First-principles data

ErSi [Pnma] was studied in r2SCAN meta-GGA, where its average volume per atom equals 20.8 Å3/atom. Experiment gives ErSi (Cmcm) a volume of 20.52 Å³/atom (diffraction). MgAu2Gd [Fm-3m] was studied in r2SCAN meta-GGA, where its lowest optical-branch frequency at the BZ center (negative for an imaginary mode) equals 54.46 cm⁻¹. TiCrAs2 [P-3m1] was studied in r2SCAN+rVV10, where its average volume per atom equals 16.9 Å3/atom. Within r2SCAN+rVV10, glassy Te41As37Sb22 (remark: a learned potential made the glass) is found to have a specific mass of 5.56 g/cm^3. Within r2SCAN+rVV10, NpPaK2S4 [P2/m] is found to have a modulus of the Pa atomic spin moment with SO coupling of 1.06 μ_B and a modulus of the Np atomic spin moment with SO coupling of 3.58 μ_B. Within r2SCAN and r2SCAN+rVV10, AsS5F [P1] is found to have an ωLO,max of 574 cm⁻¹. AlBa3O5(110) surface [I4/mcm] was studied in r2SCAN meta-GGA, where its E_surf equals 0.71 J/m2. Within r2SCAN meta-GGA, Rb2AuCuSe2 [C2/m] (+1% uniaxial strain along [001]) is found to have a longest Rb bond length in the first coordination shell of 3.727 Å and an average transverse strain of -0.265 %. Within DFT (PBEsol), ScNaSe2 [R-3m] (remark: without LO-TO splitting) is found to have a highest optical phonon frequency at Γ of 283 cm⁻¹. Within HSE06 hybrid DFT, Ag2SeS3 [Cc] is found to have a calculated direct band gap of 2.28 eV and a calculated band gap with SOC of 2.26 eV. Within r2SCAN+U, at the ground state's structure, Gd2B4O9 [P-1] is found to have an estimated energy separation from the Ce³⁺ 5d state to the conduction band minimum of 0.58 eV. Within r2SCAN meta-GGA, Sr2OSe [Pmmn] is found to have a bulk elastic modulus of 56 GPa. Within r2SCAN + SOC, In2AgAsS2 [I-4m2] (remark: The undoped crystal's own electrons and holes change the coefficient by 10 μV/K or more up to 10¹⁹ per cm³ at 600 K and up to 10²⁰ at 900 K, and the second set's often at heavier doping and lower temperature too. Those values, of which some even have their sign reversed, hang on the gap, and on giving electrons and holes the same relaxation time. r2SCAN usually makes a gap too narrow. HSE06 gives these bands a gap of 0.77 eV) is found to have a Seebeck coefficient at zero doping and T = 300 K of -335 uV/K, a Seebeck coefficient at zero doping and T = 600 K of -163 uV/K and a Seebeck coefficient at zero doping and T = 900 K of -115 uV/K. KLiO2 [P63/mmc] was studied in DFT (PBEsol), where its lowest optical-branch frequency at the BZ center (negative for an imaginary mode) equals -83.33 cm⁻¹, its average ε∞ equals 2.802, its directionally averaged long-wavelength refractive index equals 1.674 and its birefringence Δn (ne − no) equals 0.143. Ni2LaSi2 [I4/mmm] was studied in r2SCAN meta-GGA, where its elastic shear modulus equals 64.1 GPa, its elastic modulus (E) equals 164 GPa, its Poisson's ratio equals 0.28, its volumetric mass density equals 6.37 g/cm^3, its bulk modulus B equals 123 GPa and its AU equals 0.35. FeCu2GeSe4 [I-42m] was studied in r2SCAN meta-GGA, where its axial strain εa (%) at a volume strain of 1% equals 0.31 and its relative change in cell parameter c (%) for a relative volume change of 1% equals 0.38.